{"compound": "orthorhombic kappa-gallium oxide", "observed": "Ga2O3 (orthorhombic kappa (epsilon), Pna21): highest zone-centre phonon = 782.3 cm⁻¹ (film, 293 K, polarized micro-Raman)", "method": "DFT-r2SCAN", "remark": "without LO-TO splitting", "highest phonon wavenumber at q = 0 (without LO–TO splitting) [cm^-1]": 776}
{"compound": "CsPdBr3", "space_group": "C2/m, #12", "system": "(100)-plane biaxial strain: +3%", "method": "DFT-PBEsol", "remark": "without LO-TO splitting", "highest phonon wavenumber at q = 0 (without LO–TO splitting) [cm^-1]": 265}
{"compound": "Na5H4Cl", "space_group": "Immm, #71", "method": "DFT-r2SCAN", "remark": "without LO-TO splitting", "highest phonon wavenumber at q = 0 (without LO–TO splitting) [cm^-1]": 865}
{"compound": "MgCdZn2S4", "space_group": "I-42m", "system": "+1.5% uniaxial strain along [110], other dimensions held", "method": "DFT-r2SCAN", "remark": "without LO-TO splitting", "highest phonon wavenumber at q = 0 (without LO–TO splitting) [cm^-1]": 362}